{"formula": "W2Y2O9", "sg": "#60", "xc": "r2SCAN + SOC", "valence-band spin splitting [meV]": 0.00, "linear spin-splitting coefficient for holes [eV Å]": 0.00, "spin-splitting energy ΔE (CB) [meV]": 0.00, "conduction-band spin-splitting coefficient α [eV Å]": 0.00}
{"formula": "Y4C3", "sg": "#220", "xc": "r2SCAN", "one-dimensional rms displacement of Y atoms at 298 K [Å]": 0.080, "one-dimensional rms displacement of C atoms at 298 K [Å]": 0.111}
{"formula": "K2TcI4Br2", "sg": "C2/m", "xc": "r2SCAN+rVV10", "V_zz(K) [×10²¹ V/m²]": 0.47, "EFG asymmetry parameter η at the K site": 0.64, "modulus of the potassium nuclear quadrupole coupling e²Qq/h [MHz]": 0.678, "highest ν_NQR(K) [MHz]": 0.361, "V_zz(Tc) [×10²¹ V/m²]": 2.26, "EFG asymmetry parameter η at the Tc site": 0.59}
{"formula": "B4PAsSb2", "sg": "#25", "case": "neutral point defect P_Sb (site 1 of 2), 64-atom host supercell", "xc": "r2SCAN", "average outward displacement of the defect's nearest neighbors [Å]": -0.218, "maximum atomic displacement in the host lattice [Å]": 0.234}
{"formula": "Mn2FeP3O12", "sg": "#15", "xc": "r2SCAN+U shifted to the HSE06 gap", "theoretical optical absorption onset relative to E_g [eV]": 0.20, "direct absorption edge (α = 10 μm⁻¹) [eV]": 2.71, "α at 589 nm (direct transitions only) [per μm]": 0.00, "ideal solar cell efficiency for a 0.5 μm thick absorber with direct absorption only [%]": 15.2}
{"formula": "CsY2TlSe4", "sg": "P-6m2", "xc": "LDA", "E_form [eV atom⁻¹]": -1.6}
{"formula": "Ni5O12As2", "sg": "#12", "case": "(1 1 0) facet, O-terminated, with O beneath", "xc": "r2SCAN", "mean of the two principal surface stresses (tension positive) [N/m]": 1.8}
{"formula": "CCl2OS", "sg": "P21/c", "measured": "volume 22.16 Å³/atom (130 K, diffraction)", "xc": "HSE06+D3(BJ)", "V/N [A^3/atom]": 22}
{"formula": "InY6S4", "sg": "#63", "xc": "r2SCAN", "3p-projected electron count per S site in the occupied bands": 4.6, "band center ε_3p − E_F of occupied S states [eV]": -5.42}
{"formula": "brannerite-type V2ZnO6", "sg": "#12", "case": "point defect F_O, atomic position 4i: 0.35, 0, 0.89", "xc": "r2SCAN with HSE06 band edges", "(+/0) donor level above the valence band [eV]": 2.37, "(+/0) donor level below the conduction band [eV]": 1.44}
{"formula": "Hf12.9Sc9.3Zr8.2Al5.4O64.2 glass", "xc": "r2SCAN+rVV10", "remark": "a learned potential made the glass; this method failed its lab check; its conductivities tend to be low", "vibrational thermal conductivity at 100 K in the Allen–Feldman model [W/m·K]": 0.436, "vibrational thermal conductivity at 150 K in the Allen–Feldman model [W/m·K]": 0.635, "vibrational thermal conductivity at 200 K in the Allen–Feldman model [W/m·K]": 0.784, "vibrational thermal conductivity at 250 K in the Allen–Feldman model [W/m·K]": 0.891, "vibrational thermal conductivity at 400 K in the Allen–Feldman model [W/m·K]": 1.06, "vibrational thermal conductivity at 500 K in the Allen–Feldman model [W/m·K]": 1.11}
{"formula": "PdCr3P4", "sg": "#6", "xc": "r2SCAN", "Bader volume averaged over Cr sites [Å³]": 9.7, "Bader volume averaged over Pd sites [Å³]": 15.3, "Bader volume averaged over P sites [Å³]": 16.9}
{"formula": "InSiTeSe glass (atomic ratio In:Si:Te:Se = 14:29:38:19)", "xc": "r2SCAN+rVV10", "remark": "a learned potential made the glass", "mass density [g/cc]": 4.45}
{"formula": "double perovskite MnCoNd2O6", "xc": "r2SCAN+U", "5d-projected electron count per Nd site in the occupied bands": 1.2, "DOS-weighted average of E − E_VBM over occupied Nd 5d states [eV]": -3.41, "3d-projected electron count per Co site in the occupied bands": 7.1, "DOS-weighted average of E − E_VBM over occupied Co 3d states [eV]": -2.75, "3d-projected electron count per Mn site in the occupied bands": 4.8, "DOS-weighted average of E − E_VBM over occupied Mn 3d states [eV]": -4.23}
{"formula": "Zn2Rh4MnGe", "sg": "#123", "xc": "r2SCAN", "V_zz(Ge) [×10²¹ V/m²]": 0.53, "EFG asymmetry parameter η at the Ge site": 0.66, "modulus of the germanium nuclear quadrupole coupling e²Qq/h [MHz]": 2.51, "highest ν_NQR(Ge) [MHz]": 0.403}
{"formula": "Ni3Ti2", "sg": "#12", "case": "using the Ti2Pt3 cell parameters", "xc": "PBEsol", "theoretical bandgap energy [eV]": 0.0}
{"formula": "La2Ba9S12", "sg": "#12", "xc": "r2SCAN+rVV10", "electron DOS mass m_de [m₀]": 1.3, "conduction-band effective DOS at 300 K [cm⁻³]": 3.7e+19, "energy separation between the two lowest conduction bands [eV]": 0.31, "hole effective mass [m₀]": 4.0, "valence-band density-of-states effective mass [m₀]": 3.4, "N_v at 300 K [cm⁻³]": 1.6e+20}
{"formula": "V3NbCo2", "sg": "P4/mmm", "xc": "SevenNet-l3i5 (machine-learned potential)", "lowest optical-branch frequency at the BZ center (negative for an imaginary mode) [cm⁻¹]": 99.00}
{"formula": "Mo2ZrO8", "sg": "#12", "case": "+1.6% uniaxial deformation along [001]", "xc": "r2SCAN+D3(BJ)", "reciprocal of the direction-averaged inverse hole effective mass [m₀]": 2.281, "energy relative to the unstrained structure [meV per atom]": -0.025, "stress along the uniaxial loading direction (positive for tension) [GPa]": 0.256}
{"formula": "Sr3Ir7Ga2", "sg": "R-3m", "xc": "r2SCAN", "C11 [GPa]": 264, "C12 [GPa]": 117, "C13 [GPa]": 107, "C33 [GPa]": 298, "C44 [GPa]": 56.1, "C14 [GPa]": 7.5}
{"formula": "triclinic RuP4", "case": "T = 300 K", "xc": "r2SCAN", "a-axis κ_ph within one 100 nm crystallite [W/m·K]": 13, "lattice thermal conductivity along the b axis within a single 100 nm grain [W/m·K]": 13, "phonon thermal conductivity in the c direction inside one 100 nm grain [W/m·K]": 12}
{"formula": "GaIn2Te2Se", "sg": "#107", "xc": "SevenNet-0 (machine-learned potential)", "lowest optical-branch frequency at the BZ center (negative for an imaginary mode) [cm⁻¹]": 23.24}
{"formula": "Co2CaTlCl8", "sg": "#2", "xc": "r2SCAN+U+rVV10", "net spin moment [μB per atom]": 0.0}
{"formula": "Ca4PAt5", "sg": "C2/m", "xc": "r2SCAN+rVV10", "E_hull [meV per atom]": 12, "ρ [g/cc]": 5.54, "formation energy E_f calculated with spin–orbit coupling (SOC) [eV atom⁻¹]": -1.451}
{"formula": "Hf2P2O12S", "sg": "#9", "xc": "r2SCAN", "effective LO phonon energy ħω_LO [meV]": 74}
{"formula": "AlTaB", "sg": "#63", "xc": "r2SCAN", "ρ [g/cc]": 9.73, "energy relative to competing phases [meV per atom]": 58, "E_coh [eV atom⁻¹]": 6.46, "DOS at the Fermi level [per eV per atom]": 0.32}
{"formula": "ordered Ta0.625Nb0.375", "sg": "#123", "xc": "SevenNet-l3i5 (machine-learned potential)", "E_form [eV atom⁻¹]": 0.0}
{"formula": "Cr3Tl2NaF12", "sg": "#12", "xc": "r2SCAN+U", "electron effective mass m* [m₀]": 6.10}
{"formula": "CuRuSc2", "sg": "#123", "case": "99Ru Mössbauer spectrum", "xc": "r2SCAN", "Ru isomer shift δ (vs. Ru metal) [mm/s]": -0.02, "eQV_zz(Ru) [mm/s]": 0.48, "V_zz(Ru) [×10²¹ V/m²]": 6.15, "EFG asymmetry parameter η at the Ru site": 0.00}
{"formula": "GaHf5", "sg": "#65", "xc": "r2SCAN", "interband part of Im ε(ω) at a photon energy of 0.5 eV": 70, "interband part of Im ε(ω) at a photon energy of 0.75 eV": 54, "interband part of Im ε(ω) at a photon energy of 1 eV": 47, "interband part of Im ε(ω) at a photon energy of 1.25 eV": 41, "interband part of Im ε(ω) at a photon energy of 1.5 eV": 31, "interband part of Im ε(ω) at a photon energy of 2 eV": 20}
{"formula": "GeAsS", "sg": "#52", "xc": "r2SCAN and r2SCAN+rVV10", "highest LO frequency of the IR-active modes [cm⁻¹]": 415}
{"formula": "Au4PdSc", "sg": "#12", "xc": "r2SCAN", "real relative permittivity (n² − k²) at 633 nm": 0.10, "imaginary dielectric function ε_2(633 nm)": 16}